| Crystal | Space group | Functional | Vibrational entropy at 50 K [J/(mol K)] | Vibrational entropy at 100 K [J/(mol K)] | Vibrational entropy at 200 K [J/(mol K)] | Vibrational entropy at 298 K [J/(mol K)] | Vibrational entropy at 600 K [J/(mol K)] | Vibrational entropy at 1000 K [J/(mol K)] | lab value |
|---|---|---|---|---|---|---|---|---|---|
| ErMoO4F | P21/c | r²SCAN | 11.9 | 42.0 | 102.9 | 151.2 | 255.5 | 339.5 | - |
| Zn4MnSe4S | Imm2 | r²SCAN | 46 | 127 | 261 | 351 | 520 | 646 | - |
| SbSeI | Pnma | r²SCAN+rVV10 | 29.1 | 64.8 | 110.7 | 139.5 | 191.1 | 229.2 | standard entropy = 155.2 J/(mol K) (298 K, EMF) |
| Y2Ti4O11 | C2/c | r²SCAN | 14 | 65 | 189 | 301 | 551 | 756 | - |
| ordered Mg0.25Cd0.25Zn0.5Se | I-42m | r²SCAN+rVV10 | 11.0 | 28.2 | 55.4 | 73.6 | 107.4 | 132.6 | - |
| MnBi6Te10 | R-3m | r²SCAN+rVV10 | 182 | 406 | 680 | 845 | 1139 | 1355 | - |
| UO2(O2)·4H2O | C2/c | r²SCAN+rVV10 | 24 | 70 | 162 | 241 | 423 | 588 | - |
| SnRbIO6 | P6_322 | r²SCAN | 24.3 | 62.1 | 132.3 | 192.6 | 324.9 | 433.8 | - |
| Nb5B6 | Cmmm | r²SCAN | 3 | 25 | 95 | 162 | 319 | 451 | - |
| RbLi6B2O6F | Pnma | r²SCAN | 21 | 67 | 171 | 266 | 483 | 669 | - |
| YCrO3 | Pnma | r²SCAN+U | 3.0 | 16.0 | 52.0 | 85.5 | 160.0 | 220.5 | - |
| NiKPS4 | P4_2/mnm | r²SCAN+rVV10 | 29.4 | 74.9 | 150.5 | 207.2 | 319.2 | 406.0 | - |